Computed values

Sn₂Pt₂Pd₃ (space group C2/m, #12); DFT (r2SCAN); E_f: -0.42 eV atom⁻¹
SrTe (space group P63/mmc), at 1.5 GPa; DD-r2SCANH; theoretical band-gap energy: 3.12 eV; vs measured: SrTe (Fm-3m) at ambient pressure: smallest direct gap = 3.6 eV (optical spectroscopy)
Np₂FrO₆ (space group P1̄, #2); DFT (r2SCAN); effective mass of electrons at an angle of 21° to [111]: 2.6 m0; electron effective mass along a direction 9° from [001]: 5.4 m0
Bi₂O₆S (space group C2/c, #15), sulfur-site phosphorus; r2SCAN, against HSE06's band edges; acceptor ionisation energy (EA − EV): 0.57 eV; trap depth of the deepest defect level, relative to the nearest band edge: 0.57 eV
AlIn₃PAs₃ (space group R3m, #160), ε_[11̄00] = -3%, uniaxial; DFT (r2SCAN); lowest optical phonon frequency at Γ (imaginary shown as negative): 37.39 1/cm
USbBi (space group P4/nmm, #129), +3.6% biaxial strain parallel to (001); LDA (VWN); total magnetic moment per atom: 0.00 μB/atom
Pt₂SrSb₂(001) (space group P4/nmm, #129), terminated by half a plane of Sr, with Sb beneath and, on the other side, terminated by half a plane of Sr, with Pt beneath; DFT (r2SCAN); average surface energy: 0.99 J/m2; half the trace of the mean surface stress tensor (tensile positive): -0.5 N/m
Sn₂ClF₃ (space group P2₁/m, #11); hybrid DFT (HSE06); theoretical minimum direct band gap: 3.97 eV; theoretical energy gap including spin-orbit interaction: 3.94 eV; theoretical Eg^dir (with SOC): 3.95 eV
LaAg2SnGe (space group I4mm), Ga substituting for Ge, 1 in 5; MACE-MPA-0 (machine-learned potential); substitution energy: -0.07 eV
Al₂MgS₄ (space group P4̄2m, #111); DFT (PBEsol); theoretical smallest valence-to-conduction band gap at the same k-point: 3.029 eV; vs measured: Al2MgS4 (Pnma): band gap = 4.33 eV (single crystal, 13 K, optical absorption)
α-UNa₂O₄; PBEsol+U+D3(BJ); volume: 13.3 Å^3/atom; vs measured: UNa2O4 (Pccn): volume = 14.49 Å³/atom (diffraction)
U2O2Te (space group I4/mmm); DFT (r2SCAN); electric field gradient Vzz at O: 0.50 ×10²¹ V/m²; asymmetry parameter of the electric field gradient at O: 0.56; abs(CQ) for O: 0.308 MHz; highest zero-field quadrupole resonance frequency of the O nuclei: 0.087 MHz; electric field gradient Vzz at Te: -1.28 ×10²¹ V/m²; asymmetry parameter of the electric field gradient at Te: 0.35
Sc₄C₃ (space group I4̄3d, #220); Boltzmann equation in r2SCAN; proportion of κL due to wave-like phonon tunnelling at 300 K (Boltzmann equation, r2SCAN): 7.31 %; κL anisotropy (max/min) at 300 K from the r²SCAN phonon BTE: 1.00; minimum principal component of κph(300 K) from the BTE at the r²SCAN level: 10.58 W/m-K; average phonon linewidth-to-frequency ratio at 300 K from the Boltzmann transport equation with r2SCAN: 1.03 %; average lattice thermal conductivity at 300 K from the Boltzmann transport equation with r2SCAN: 10.58 W/m-K; average lattice thermal conductivity at 300 K for a grain size of 50 nm (r2SCAN): 7.3 W/m-K
RuIrO4 (space group Cmmm); DFT (r2SCAN); electric field gradient Vzz at Ru: 13.0 ×10²¹ V/m²; asymmetry parameter of the electric field gradient at Ru: 0.98; abs(CQ) for Ru: 144 MHz; highest zero-field quadrupole resonance frequency of the Ru nuclei: 38.2 MHz
C7H6BNO3 (space group P21/c); r2SCAN+rVV10; closest C–C contact distance: 1.39 Å
Bi₂CoTi₄ (space group I4/mcm, #140); DFT (r2SCAN); vibrational Helmholtz free energy at 50 K: 29 meV per atom; vibrational Helmholtz free energy at 100 K: 25 meV per atom; vibrational Helmholtz free energy at 200 K: 4 meV per atom; vibrational Helmholtz free energy at 298 K: -27 meV per atom; vibrational Helmholtz free energy at 600 K: -167 meV per atom; vibrational Helmholtz free energy at 1000 K: -411 meV per atom